First-principles data

When the point defect Cl$_\text{O}$ in monoclinic ZrGe$_2$O$_6$ in C2/c (Wyckoff position 8f (0.13, 0.49, 0.95)) is calculated with r2SCAN with HSE06 band edges, the zero phonon line (hole capture at charge -1) is 3.83 eV, the relaxation energy (hole capture at charge -1) is 1.25 eV, the mean phonon energy (hole capture at charge -1) is 62 meV, the lower bound on the Huang Rhys factor (hole capture at charge -1) is 20.0, the classical barrier to nonradiative capture (hole capture at charge -1) is 1.33 eV and the emission peak if radiative (hole capture at charge -1) is 2.58 eV.
We ran r2SCAN on γ-brass Au$_5$Zn$_8$ and found that its bulk modulus is 126 GPa.
We ran LDA on tetragonal CaPdMnGe$_2$ in I$\bar{4}$m2 and found that its magnetic moment is 0.58 μB/atom.
We ran r2SCAN on cubic Nd$_3$Ga in Pm$\bar{3}$m and found that its resistivity rise at 300 K is 0.34 % per K, its resistivity at 77 K is 30 μΩ cm, its resistivity of 8nm wire along best of three axes at 300 K is 140 μΩ cm, its current weighted mean free path at 300 K is 1.1 nm, its Drude lifetime at 300 K is 2.2 fs and its electronic thermal conductivity by Wiedemann Franz at 300 K is 5.6 W/(m K).
When rhombohedral MnCo$_4$Ga$_3$ in R$\bar{3}$m (-1.2% biaxial strain parallel to (0001)) is calculated with PBEsol, the lowest optical phonon at the zone centre (negative if imaginary) is 138.3 cm⁻¹.
We ran PBEsol on tetragonal MgNb$_2$Ni$_3$ in P4/mmm (fixed MgNb$_2$Ir$_3$ cell) (remark: without LO-TO splitting) and found that its highest zone-center phonon is 202 cm-1.
We ran r2SCAN on orthorhombic Sc$_2$GaSi in Amm2 and found that its field gradient Vzz (Ga) is -3.67 ×10²¹ V/m², its field gradient's asymmetry (Ga) is 0.91, its quadrupole coupling size (Ga) is 15.2 MHz, its highest NQR line (Ga) is 8.57 MHz, its field gradient Vzz (Si) is -1.57 ×10²¹ V/m² and its field gradient's asymmetry (Si) is 0.35.
In experiments on TiFeSi (Ima2), the volume is 13.23 Å³/atom (diffraction). We ran r2SCAN on TiFeSi in Pnma and found that its volume is 13.4 Å³/atom.
We ran r2SCAN+rVV10 on NaLiC2O4·8H2O in P-1 and found that its formation energy is -1.20 eV/atom.
We ran r2SCAN on monoclinic Mg$_2$Ag$_5$Au$_5$ in C2/m and found that its reflectance (450 nm) is 56 %, its reflectance (550 nm) is 83 %, its reflectance (633 nm) is 87 % and its reflectance (650 nm) is 88 %.
We ran r2SCAN+U on tetragonal BaLaFe$_2$O$_6$ in P4/mmm and found that its magnetic moment is 0.00 μB/atom.
We ran r2SCAN+rVV10 shifted to the HSE06 gap on triclinic C$_{12}$H$_{24}$MnN$_6$O$_8$ in P$\bar{1}$ and found that its onset of direct absorption at 1 per μm is 3.24 eV, its calculated onset above band gap is 0.19 eV, its onset of direct absorption at 10 per μm is 4.83 eV, its direct absorption at 589 nm is 0.00 per μm and its efficiency of an ideal solar cell 0.5 μm thick by direct absorption is 1.6 %.